Calculations on Cl3V [R-3] with optB88-vdW yield an average volume per atom of 22.2 A^3/atom. Measurements on it find a volume of 22.62 Å³/atom (diffraction).
With PET-OMat-S+D3(BJ) (machine-learned potential), we obtain for Ba2Er2O5 [C2/m] an average volume per atom of 17.1 A^3/atom.
Calculations on PbSnO3/PbZrO3 on PbSnO3(001) with a dielectric-dependent hybrid+SOC yield a VBM of PbSnO3 relative to PbZrO3 of -0.291 eV, a theoretical band gap of PbSnO3 of 3.003 eV and a theoretical band gap of PbZrO3 of 3.475 eV.
Calculations on interstitial H in thortveitite-type Sc2Ge2O7 [C2/m] with r2SCAN with HSE06 band edges (remark: The perfect crystal gains by a distortion that a defect or a carrier set off in another calculation, so it is probably unstable at 0 K, and these numbers are for the undistorted form) yield a transition level ε(-/+) measured from the VBM of 4.26 eV and a transition level ε(-/+) measured down from the CBM of 2.08 eV.